Computed values

r2SCAN+rVV10 run on Tl2CaTa2O7 (C2/m) finished: principal component of the electric field gradient at the thallium site = 10.3 ×10²¹ V/m², quadrupole asymmetry parameter for thallium = 0.96, principal component of the electric field gradient at the calcium site = 0.24 ×10²¹ V/m², quadrupole asymmetry parameter for calcium = 0.12, Ca quadrupolar coupling constant CQ (absolute value) = 0.238 MHz, max. NQR freq. (Ca) = 0.051 MHz
r2SCAN run on Ti2HfC3 (Immm, orthorhombic), (010) face finished: E_vac − EF = 4.41 eV
r2SCAN run on AlZr5 (P4/mmm, tetragonal) finished: minimum zirconium–aluminum bond distance d_min = 2.99 angstrom, minimum Zr–Zr interatomic distance = 3.17 angstrom
r2SCAN run on Zn17MgSr (R3m, rhombohedral) finished: formation energy = -0.10 eV atom⁻¹
r2SCAN+DMFT at 600 K with a fixed double counting run on L12 PtCo3, double counting: fixed, bands: r2scan, kelvin: 600 finished: magnetic-ion share of the DMFT DOS at the gap edge where that share is smaller (0 if gapless or if a wide band sets the gap) = 0.00 %
BEEF-vdW run on aluminate sodalite WAl6Ca4O16 (I-43m, cubic) finished: aggregate shear modulus = 35.6 GPa, orientation-averaged Young's modulus = 93.0 GPa, effective isotropic Poisson ratio = 0.307, C11 = 107 GPa, C12 = 67.2 GPa, C13 = 67.2 GPa
HSE06+D3 run on zinc-blende HgSe (F-43m) finished: characteristic Debye temperature Θ = 148 K [measured: Debye temperature 151 K (from elastic constants, 10 MHz pulse-echo elastic constants)]
r2SCAN run on Sn2MnTa6 (P-62m, hexagonal) finished: bare conduction-electron plasma energy Ep = 3.09 eV, unscreened plasma energy (minimum over polarisation directions) = 2.45 eV, position of the lowest plasmon resonance = 19.90 eV, fraction of incident sunlight absorbed by an opaque specimen = 44 %, fraction of daylight transmitted by a 10-nm-thick film = 20 %, hyperbolic bandwidth = 0.00 eV
r2SCAN run on Ni2CoY3 (P4/mmm, tetragonal) finished: calculated E_gap = 0.00 eV
HSE06 run on TaTl2CsO4 (Imm2, orthorhombic) finished: calculated E_gap = 3.98 eV
r2SCAN run on Ga5Au2Mg4 (P2/m, monoclinic) finished: ε1 at 633 nm = -25, imaginary relative permittivity (2nk) at 633 nm = 20
r2SCAN run on Sn3O4 (Pbam, orthorhombic), at T = 300 K finished: phonon frequency below which 50% of the heat is carried = 49 cm-1, phonon frequency below which 90% of the heat is carried = 184 cm-1
r2SCAN+U run on ULiRb2Br6 (Fm-3m, cubic) finished: calculated smallest direct band-gap energy Eg,dir = 2.47 eV, calculated E_gap with SO coupling = 2.16 eV
r2SCAN+U run on NaV(SO4)2 (C2/m) finished: rms displacement of Na along the a axis at 298 K = 0.145 angstrom, r.m.s. amplitude of vibration of sodium parallel to the b axis at 298 K = 0.214 angstrom, square root of the c-axis mean-square displacement (MSD) of Na at 298 K = 0.123 angstrom, rms displacement of V along the a axis at 298 K = 0.083 angstrom, r.m.s. amplitude of vibration of vanadium parallel to the b axis at 298 K = 0.097 angstrom, square root of the c-axis mean-square displacement (MSD) of V at 298 K = 0.100 angstrom
PBEsol run on CuNi4Pt3 (I4/mmm, tetragonal), at a pressure of 15 GPa finished: atomic volume = 11.7 Å^3/atom
GFN1-xTB (tight binding) run on PbNb8 (I4/mmm, tetragonal) (remark: without LO-TO splitting) finished: ω_max(Γ) = 250 cm-1